r2SCAN+rVV10 gives Sr6RhSb2 (space group P-62m) a formation energy of -0.7 eV per atom. r²SCAN gives InLa2O6Pd (space group #14) a mean electron effective mass of 1.80 electron masses. In the lab, AsLiSe2 (Cc) shows a band gap of 1.06 eV (powder) and a band gap of 1.11 eV (powder). HSE06 predicts that beta-AsLiSe2 has a calculated least direct gap of 1.36 eV and a calculated band gap with spin-orbit coupling of 1.24 eV. HSE06 gives GdK2Nb2O8Rb (space group #164) a calculated band gap of 5.9 eV. r²SCAN predicts that Ir5Si4Sr2 (space group #69) has a field gradient Vzz (Sr) of 4.75 ×10²¹ V/m², a field gradient's asymmetry (Sr) of 0.86, a quadrupole coupling size (Sr) of 35.0 MHz, a highest NQR line (Sr) of 5.47 MHz, a field gradient Vzz (Si) of -3.65 ×10²¹ V/m² and a field gradient's asymmetry (Si) of 0.89. r2SCAN+U predicts that Ga2GeNiO6 (space group #15) (T = 600 K) has a frequency below which heat is carried in 100 nm grains (50%) of 90 cm-1 and a frequency below which heat is carried in 100 nm grains (90%) of 232 cm-1. r²SCAN predicts that Hf2ZrTaCo8 (space group R3m) has a site moments (Zr) of -0.21 μB and a site moments (Ta) of -0.13 μB. MACE-MPA-0 (machine-learned potential) predicts that Br6CdSn2 (space group #162) (remark: doubtful: it includes the strain energy of another functional's geometry) has a formation energy of -1.0 eV per atom. r²SCAN predicts that Bi4CaRh6 (space group #187) has a mean Bader charge (Ca) of 1.41 e, a mean Bader charge (Rh) of -0.42 e and a mean Bader charge (Bi) of 0.28 e. r²SCAN gives MnNb2Ru (space group #123) a reflectance (450 nm) of 59 %, a reflectance (550 nm) of 61 %, a reflectance (633 nm) of 56 % and a reflectance (650 nm) of 56 %. r²SCAN predicts that HfNiP (space group #194) has a permittivity at 633 nm (ε1) of 6.4 and a permittivity at 633 nm (ε2) of 14. r²SCAN predicts that Al12Mg17 (space group #217) has a mean energy of a set of vacancies of 0.66 eV. r²SCAN gives BaFeLaO4 (space group #107) a volume of 15 Å³ per atom. r²SCAN predicts that NPS2Sc4 (space group #10) has a volume of 16 Å³ per atom. GFN1-xTB (tight binding) predicts that Zr3S2Se4 (space group P-3m1) (+1% biaxial strain in the (0001) plane) (remark: doubtful: it relaxed to a cell whose proportions differ from the given one's by over 8%) has a volume of 24 Å³ per atom. r²SCAN predicts that CoNiP2Sc (space group #119) has a field gradient Vzz (P) of 4.79 ×10²¹ V/m² and a field gradient's asymmetry (P) of 0.19. r²SCAN predicts that AlHf4N4 (space group #87) (under 8 GPa pressure) has a lattice constant a of 6.910 Å, a lattice constant c of 4.465 Å, a density of 12.41 g/cm³, a mean distance to the nearest neighbour of 2.129 Å, a shortest distance from Al to its first shell of neighbours of 2.093 Å and a longest distance from Al to its first shell of neighbours of 2.093 Å. r2SCAN+rVV10 with HSE06 band edges gives a missing Mg atom in HgMgSe4Zn2 (space group #121) (growth conditions giving the lowest defect formation energy) (remark: further charges may be stable) a formation energy with Fermi level in mid gap of 1.29 eV. r²SCAN predicts that O8RbTlW2 (space group #164) has a volume of 20 Å³ per atom. the study of doping limits (r2SCAN+rVV10, against HSE06's band edges) predicts that ordered GeTe0.25Se0.75 (space group #31) has a n-type doping limit below the conduction-band bottom of 0.81 eV and a p-type doping limit above the valence-band top of -0.48 eV. Experimentally, CrFeNiO4 (spinel, Fd-3m) has a saturation moment per atom of 0.057 μB (4 K). r²SCAN predicts that CrFeNiO4 (space group #74) has a net magnetic moment of 0.0 μB per atom. PBEsol+U gives Ag3InF8 (space group P1) (remark: signs depend on the cell's orientation) a piezoelectric stress coefficient (e11) of 0.00 C/m², a piezoelectric stress coefficient (e12) of 0.03 C/m², a piezoelectric stress coefficient (e13) of 0.00 C/m², a piezoelectric stress coefficient (e14) of 0.02 C/m², a piezoelectric stress coefficient (e15) of 0.02 C/m² and a piezoelectric stress coefficient (e16) of 0.01 C/m². r²SCAN predicts that the a-Si0.7P0.3O2.15–single-layer WSe2 interface (remark: a learned potential made the glass; this method failed its lab check) has an insulator density of 2.165 g/cm³ and an insulator's optical permittivity of 2.098. r²SCAN gives AuLa3Rh8 (space group #166) an electrons per atom (filled shells, La 5d) of 2.2, a band centre from the Fermi level (filled shells, La 5d) of -2.55 eV, an electrons per atom (filled shells, La 4f) of 0.2, a band centre from the Fermi level (filled shells, La 4f) of -1.79 eV, an electrons per atom (filled shells, Rh 4d) of 8.2 and a band centre from the Fermi level (filled shells, Rh 4d) of -2.39 eV. r²SCAN predicts that C2PtS2Sr5 (space group #8) has a density of 4.24 g/cm³, an energy above competing phases of 30 meV/atom, a cohesive energy of 4.80 eV/atom and a states at Fermi level of 0.11 per eV per atom. r²SCAN gives cubic Laves phase Co2Ta (remark: metallic, and in good metals electrons carry most of the heat) a bulk over shear modulus of 2.26, a longitudinal sound speed of 5.31 km/s, a transverse sound speed of 2.80 km/s, a mean sound speed of 3.13 km/s, a Debye temperature of 398 K and a minimum lattice thermal conductivity of 1.1 W/(m K). r2SCAN+rVV10 shifted to the HSE06 gap predicts that C32H22O2 (space group #2) has a refractive index at 589 nm (at 12° from a) of 1.78, a refractive index at 589 nm (at 33° from b) of 2.30 and a refractive index at 589 nm (at 26° from c) of 3.16. PBEsol+SOC predicts that Hf3Te2 (space group #139) has an electron phonon coupling lambda of 0.38, a three lowest branches share of lambda of 64 %, a superconducting temperature of 0.11 K, a superconducting temperature anisotropic of 0.13 K, a superconducting temperature by McMillan's formula of 0.12 K and a superconducting temperature by Allen and Dynes formula of 0.13 K. HSE06+SOC predicts that the junction between CdSe and Hg0.125Zn0.625Cd0.25S0.1875Te0.8125 on GaSb(001) has an electron barrier from the first layer into the second of 0.660 eV, a hole barrier from the first layer into the second of -0.727 eV, a calculated first layer's gap of 1.388 eV and a calculated second layer's gap of 1.321 eV. r²SCAN predicts that CeCu2Li2S4 (space group #12) has a mean Bader charge (Li) of 0.91 e, a mean Bader charge (Ce) of 1.88 e, a mean Bader charge (Cu) of 0.46 e and a mean Bader charge (S) of -1.16 e. r2SCAN+rVV10 predicts that NdRbS2 (space group #166) has a mean electron effective mass of 0.56 electron masses. r2SCAN+rVV10 gives Mg3N4W (space group #6) a formation energy of -1.1 eV per atom.